Simulation summary

| compound | symmetry | case | method | result | lab value |
|---|---|---|---|---|---|
| TiHfCP | #123 | - | SevenNet-0 (machine-learned potential) | G_VRH 109.5 GPa; Young's modulus (Voigt–Reuss–Hill average) 276.1 GPa; elastic constant C11 332.8 GPa; elastic constant C12 210.2 GPa; elastic constant C13 47.17 GPa; elastic constant C33 459.1 GPa | - |
| Mg₄AgPd₃Sb₄ | #215 | - | PET-OMAD-S (machine-learned potential) | G_VRH 27.40 GPa; Young's modulus (Voigt–Reuss–Hill average) 73.57 GPa; highest Gamma-point phonon wavenumber of the calculated cell 227.3 cm⁻¹; mixing energy relative to MgPdSb and MgAgSb in the F4̄3m structure -3.667 meV/atom; Poisson's ratio from the Hill-averaged bulk and shear moduli 0.342; polycrystalline longitudinal sound velocity 4.140 km s⁻¹ | - |
| cubic BAs | #216 | - | PET-OMAD-S (machine-learned potential) | G_VRH 107.7 GPa; Young's modulus (Voigt–Reuss–Hill average) 254.7 GPa; elastic constant C11 243.3 GPa; elastic constant C12 78.90 GPa; elastic constant C44 129.1 GPa; Poisson's ratio from the Hill-averaged bulk and shear moduli 0.182 | shear modulus = 128 GPa (zinc blende, single crystal, from measured elastic constants), Young's modulus = 388 GPa (cubic, single crystal), C11 = 291 GPa (single crystal, 295 K, picosecond interferometry), C12 = 79.5 GPa (cubic, single crystal, 298 K), C44 = 173 GPa (single crystal, 295 K, picosecond interferometry), Poisson's ratio = 0.22 (cubic) |
| PbCdSe₂ | #166 | - | DFT (PBEsol) | G_VRH 24.70 GPa; Young's modulus (Voigt–Reuss–Hill average) 65.46 GPa; elastic constant C11 93.92 GPa; elastic constant C12 45.82 GPa; elastic constant C13 49.04 GPa | - |
| K₄HgP₂ | #166 | - | PET-OMAD-S (machine-learned potential) | G_VRH 7.94 GPa; Young's modulus (Voigt–Reuss–Hill average) 20.70 GPa; elastic constant C11 29.77 GPa; elastic constant C12 10.96 GPa; elastic constant C13 8.92 GPa; elastic constant C33 41.42 GPa | - |
| LiH | #225 | - | DFT (PBE) | G_VRH 42.54 GPa; Young's modulus (Voigt–Reuss–Hill average) 91.73 GPa; elastic constant C11 82.86 GPa; elastic constant C12 12.93 GPa; elastic constant C44 48.50 GPa; Poisson's ratio from the Hill-averaged bulk and shear moduli 0.078 | shear modulus = 36 GPa (isotropic average of measured elastic constants), Young's modulus = 76 GPa (polycrystal, 298 K, 7Li isotope, ultrasound), C11 = 63.6 GPa (single crystal, ultrasonic sound velocity), C12 = 15 GPa (single crystal, 298 K, natural Li isotopes, adiabatic), C44 = 46.04 GPa (single crystal, 298 K, natural Li isotopes, adiabatic), Poisson's ratio = 0.106 (isotropic average of measured elastic constants) |
| MgAgAs-type YAuPb | - | - | PET-OMAD-S (machine-learned potential) | G_VRH 33.48 GPa; Young's modulus (Voigt–Reuss–Hill average) 87.40 GPa; elastic constant C11 110.2 GPa; elastic constant C12 57.20 GPa; elastic constant C44 39.15 GPa; Poisson's ratio from the Hill-averaged bulk and shear moduli 0.305 | - |
| Ba₂AlTaO₆ | #225 | - | DFT (PBEsol) | G_VRH 105.0 GPa; Young's modulus (Voigt–Reuss–Hill average) 262.9 GPa; Poisson's ratio from the Hill-averaged bulk and shear moduli 0.251; polycrystalline longitudinal sound velocity 6.419 km s⁻¹; polycrystalline shear wave velocity 3.699 km s⁻¹ | - |
| AgSbBr4 | P2/m | - | PBE+D3(BJ) | G_VRH 6.74 GPa; Young's modulus (Voigt–Reuss–Hill average) 17.72 GPa; Poisson's ratio from the Hill-averaged bulk and shear moduli 0.315 | - |
| Ca₃NGe | #221 | - | PET-OMAD-S (machine-learned potential) | G_VRH 42.66 GPa; Young's modulus (Voigt–Reuss–Hill average) 103.0 GPa; elastic constant C11 120.4 GPa; elastic constant C12 27.49 GPa; elastic constant C44 40.30 GPa; Poisson's ratio from the Hill-averaged bulk and shear moduli 0.206 | - |
| B3N2P | I-4m2 | - | GFN1-xTB (tight binding) | G_VRH 231.2 GPa; Young's modulus (Voigt–Reuss–Hill average) 542.7 GPa; elastic constant C11 621.3 GPa; elastic constant C12 54.89 GPa; elastic constant C13 151.3 GPa | - |
| CdHgS₂ | #156 | - | DFT (PBEsol) | G_VRH 16.40 GPa; Young's modulus (Voigt–Reuss–Hill average) 45.14 GPa; elastic constant C11 84.59 GPa; elastic constant C12 53.18 GPa; elastic constant C13 44.82 GPa | - |
| BeZnSe₂ | #115 | - | DFT (PBEsol) | G_VRH 38.32 GPa; Young's modulus (Voigt–Reuss–Hill average) 97.74 GPa; highest Gamma-point phonon wavenumber of the calculated cell 518.7 cm⁻¹; mixing energy relative to ZnSe and BeSe in the F4̄3m structure 25.09 meV/atom; Poisson's ratio from the Hill-averaged bulk and shear moduli 0.275; polycrystalline longitudinal sound velocity 4.997 km s⁻¹ | - |
| HgZnS₂ | #156 | - | DFT (PBE) | G_VRH 21.52 GPa; Young's modulus (Voigt–Reuss–Hill average) 57.40 GPa; elastic constant C11 81.71 GPa; elastic constant C12 42.96 GPa | - |
| calcite-type ScBO₃ | - | - | DFT (PBE) | G_VRH 78.68 GPa; Young's modulus (Voigt–Reuss–Hill average) 202.7 GPa; elastic constant C11 320.8 GPa; elastic constant C12 122.7 GPa; elastic constant C13 100.8 GPa; elastic constant C33 196.2 GPa | - |
| Zr2N2S | P-3m1 | +1.5% biaxial strain in the (0001) plane | DFT (PBEsol) | G_VRH 81.49 GPa; Young's modulus (Voigt–Reuss–Hill average) 208.0 GPa; elastic constant C11 261.2 GPa; elastic constant C12 122.6 GPa; elastic constant C13 95.75 GPa | - |
| GaB3P4 | P-43m | - | PET-OMAD-S (machine-learned potential) | G_VRH 95.81 GPa; Young's modulus (Voigt–Reuss–Hill average) 232.7 GPa; highest Gamma-point phonon wavenumber of the calculated cell 702.8 cm⁻¹; mixing energy relative to BP and GaP in the F4̄3m structure 196.9 meV/atom; Poisson's ratio from the Hill-averaged bulk and shear moduli 0.214; HV (empirical estimate) 14.47 GPa | - |
| MgAg2In | Fm-3m | - | PET-OMAD-S (machine-learned potential) | G_VRH 16.08 GPa; Young's modulus (Voigt–Reuss–Hill average) 45.03 GPa; elastic constant C11 77.52 GPa; elastic constant C12 74.56 GPa; elastic constant C44 46.70 GPa; Poisson's ratio from the Hill-averaged bulk and shear moduli 0.401 | - |
| half-Heusler ScNiBi | F-43m | - | PET-OMAD-S (machine-learned potential) | G_VRH 57.63 GPa; Young's modulus (Voigt–Reuss–Hill average) 143.3 GPa; elastic constant C11 176.2 GPa; elastic constant C12 51.38 GPa; elastic constant C44 54.66 GPa; highest Gamma-point phonon wavenumber of the calculated cell 229.7 cm⁻¹ | - |
| InAlPSb | #156 | - | DFT (PBEsol) | G_VRH 28.72 GPa; Young's modulus (Voigt–Reuss–Hill average) 74.08 GPa; elastic constant C11 100.7 GPa; elastic constant C12 41.90 GPa; elastic constant C13 30.63 GPa; elastic constant C33 121.6 GPa | - |
| B2 CaCd | - | - | PET-OMAD-S (machine-learned potential) | G_VRH 19.81 GPa; Young's modulus (Voigt–Reuss–Hill average) 50.26 GPa; elastic constant C11 50.43 GPa; elastic constant C12 29.08 GPa; elastic constant C44 29.94 GPa; Poisson's ratio from the Hill-averaged bulk and shear moduli 0.269 | - |
| CaSiF₆ | #225 | - | PET-MAD-S 1.6 (machine-learned potential) | G_VRH 28.22 GPa; Young's modulus (Voigt–Reuss–Hill average) 74.58 GPa; elastic constant C11 181.3 GPa; elastic constant C12 13.79 GPa; elastic constant C44 10.74 GPa; Poisson's ratio from the Hill-averaged bulk and shear moduli 0.322 | - |
| Al₄AsP₃ | #115 | - | PET-MAD-S 1.6 (machine-learned potential) | G_VRH 45.80 GPa; Young's modulus (Voigt–Reuss–Hill average) 114.5 GPa; elastic constant C11 146.4 GPa; elastic constant C12 26.45 GPa; elastic constant C13 55.80 GPa; elastic constant C33 117.0 GPa | - |
| Mo3Ni | Pm-3m | - | EAM (force field) | G_VRH 29.96 GPa; Young's modulus (Voigt–Reuss–Hill average) 82.11 GPa; elastic constant C11 118.6 GPa; elastic constant C12 99.12 GPa; elastic constant C44 60.67 GPa; Poisson's ratio from the Hill-averaged bulk and shear moduli 0.370 | - |
| zinc-blende CdS | - | - | MACE-MPA-0 (machine-learned potential) | G_VRH 14.18 GPa; Young's modulus (Voigt–Reuss–Hill average) 38.97 GPa; elastic constant C11 60.13 GPa; elastic constant C12 47.03 GPa; elastic constant C44 23.64 GPa; Poisson's ratio from the Hill-averaged bulk and shear moduli 0.374 | CdS (P63mc): Young's modulus = 45 GPa; CdS (hexagonal, P63mc): shear modulus = 15 GPa (polycrystal, 293 K), Poisson's ratio = 0.38 (293 K, polycrystal average from single-crystal data) |
| NbPd₂ | #71 | - | PET-OMAD-S (machine-learned potential) | G_VRH 81.91 GPa; Young's modulus (Voigt–Reuss–Hill average) 216.5 GPa; Poisson's ratio from the Hill-averaged bulk and shear moduli 0.322; polycrystalline longitudinal sound velocity 5.304 km s⁻¹; polycrystalline shear wave velocity 2.718 km s⁻¹; Debye temperature from elastic constants 365.4 K | - |
| rock-salt RbCl | - | - | DFT (PBE) | G_VRH 7.68 GPa; Young's modulus (Voigt–Reuss–Hill average) 19.53 GPa; elastic constant C11 31.86 GPa; elastic constant C12 5.43 GPa; elastic constant C44 5.25 GPa | shear modulus = 7.69 GPa (rock salt, 300 K, Hill average of single-crystal elastic constants, resonance), Young's modulus = 19 GPa (polycrystal, 298 K), C11 = 36.45 GPa (rock salt, single crystal), C12 = 6.2 GPa (rock salt, single crystal), C44 = 4.7 GPa (295 K) |
| ilmenite-type MgSiO₃ | - | at 9 GPa | PET-OMAD-S (machine-learned potential) | G_VRH 138.6 GPa; Young's modulus (Voigt–Reuss–Hill average) 348.3 GPa; elastic constant C11 480.3 GPa; elastic constant C12 171.8 GPa; elastic constant C13 115.1 GPa; elastic constant C33 396.7 GPa | MgSiO3 (R-3) at ambient pressure: shear modulus = 130 GPa (Brillouin scattering); MgSiO3 (ilmenite structure, R-3) at ambient pressure: C12 = 168 GPa (298 K), C33 = 382 GPa (298 K); MgSiO3 (ilmenite, R-3) at ambient pressure: C11 = 472 GPa (single crystal), C13 = 70 GPa (single crystal); MgSiO3 (phase not stated) at ambient pressure: Young's modulus = 90 GPa (ceramic) |
| antifluorite Na₂O | - | - | DFT (PBEsol) | G_VRH 32.09 GPa; Young's modulus (Voigt–Reuss–Hill average) 78.89 GPa; elastic constant C11 107.8 GPa; elastic constant C12 18.92 GPa; elastic constant C44 25.76 GPa | - |
| full-Heusler NbFe₂Al | #225 | - | DFT (PBEsol) | G_VRH 135.4 GPa; Young's modulus (Voigt–Reuss–Hill average) 339.4 GPa; elastic constant C11 414.5 GPa; elastic constant C12 135.9 GPa; elastic constant C44 132.9 GPa | - |
| wurtzite AlN | P63mc | - | DFT (PBEsol) | G_VRH 119.8 GPa; Young's modulus (Voigt–Reuss–Hill average) 300.1 GPa; elastic constant C11 381.4 GPa; elastic constant C12 137.6 GPa; elastic constant C13 107.4 GPa; elastic constant C33 355.6 GPa | shear modulus = 137 GPa (ceramic, 298 K, hot-pressed), Young's modulus = 345 GPa (298 K), C11 = 390 GPa (hexagonal, single crystal, extracted by fitting measured SAW data, surface acoustic wave velocities), C12 = 140 GPa (hexagonal, single crystal, extracted by fitting measured SAW data, surface acoustic wave velocities), C13 = 98.9 GPa (single crystal, ultrasonic pulse-echo), C33 = 395 GPa (wurtzite) |
| NaCl-type KI | - | - | DFT (PBE) | G_VRH 5.66 GPa; Young's modulus (Voigt–Reuss–Hill average) 14.41 GPa; elastic constant C11 24.17 GPa; elastic constant C12 3.87 GPa; elastic constant C44 3.74 GPa | shear modulus = 6.2 GPa (cubic), Young's modulus = 14 GPa, C11 = 26.7 GPa (adiabatic), C12 = 4.5 GPa (cubic, single crystal, 300 K), C44 = 3.75 GPa (single crystal, 295.55 K, Brillouin scattering) |